As measured, WO2 (P21/c) has a formation enthalpy of -589.6 kJ/mol (298 K, Kubaschewski thermochemical tables). With r2SCAN+U, we obtain for WO2 in Pna21 a ΔE_f of -1.91 eV per atom.
With GFN1-xTB (tight binding), we obtain for SiGe in P63mc (+0.5% biaxial strain in the (10-10) plane) a lowest optical phonon frequency at Γ (imaginary shown as negative) of 53.52 cm^-1.
With r²SCAN, we obtain for B12 K1 Np1 in Fm3̄m an absorption cross section per unit volume of a small sphere in water from 400 to 700 nm of 7.5 μm²/μm³ and an absorption cross section per unit volume of a small sphere in water from 700 to 1350 nm of 2.7 μm²/μm³.
Calculations on Lu6WS12 in R-3 with r²SCAN (remark: doubtful) yield an electron effective mass m* of 0.84 m0.
With r2SCAN with HSE06 band edges, we obtain for a film of crystalline Ir₃Ta on a-HfO₂, with 2 O/nm² at the interface (remark: a learned potential made the glass; doubtful) a Φ_Bp of 3.138 eV.
With r²SCAN, we obtain for Al1 Ca1 Si2 in Pnma a free-carrier plasma frequency of 3.72 eV, a root-mean-square Fermi velocity of 5.33 ×10⁵ m/s, a figure of merit ρ_0λ of 21.3 ×10⁻¹⁶ Ω m², a lowest plasma frequency ω_p of 2.62 eV, a maximum Drude plasma frequency of 5.10 eV and a resistivity–mean free path product along the best axis of 13.4 ×10⁻¹⁶ Ω m².
With MACE-MPA-0 (machine-learned potential), we obtain for Mg2 Pt2 Y1 in I4/mmm (remark: without LO-TO splitting) a highest Γ-point phonon frequency of 341 cm^-1.
Calculations on Al on Si's site in HfSiO4 in I41/amd (in the growth that favours it most) with r2SCAN with HSE06 band edges (remark: further charges may be stable) yield a formation energy at the VBM for charge state 0 of 2.14 eV and a formation energy at the VBM for charge state -1 of 3.29 eV.
Calculations on Cu1 Hf1 In1 Zr1 in P4mm with r²SCAN yield an indium 5s occupation number per atom of 1.0, a normalized first moment of the occupied In 5s projected density of states about E_F of -6.28 eV, an indium 5p occupation number per atom of 2.3 and a normalized first moment of the occupied In 5p projected density of states about E_F of -3.00 eV.
Calculations on PdSe2 in Pa-3 with r2SCAN+SOC yield a near-Fermi-level density of states (DOS, window half-width ≈ 0.4 eV) of 0.556 states/eV per atom.
With r2SCAN+rVV10, we obtain for C₁₂H₁₂Cl₃N₂Sb in P1̄ a bulk/shear modulus ratio of 2.83, a longitudinal wave speed c_L of 3.55 km/s, a shear wave velocity of 1.74 km/s, an average acoustic velocity of 1.96 km/s, a Debye temperature T_D of 256 K and a minimum lattice contribution to the thermal conductivity of 0.76 W/mK.
With r²SCAN, we obtain for Au4 In1 Ti1 in Pmmm a mean net atomic charge of Ti from Bader analysis of 1.56 e, a mean net atomic charge of Au from Bader analysis of -0.61 e and a mean net atomic charge of In from Bader analysis of 0.89 e.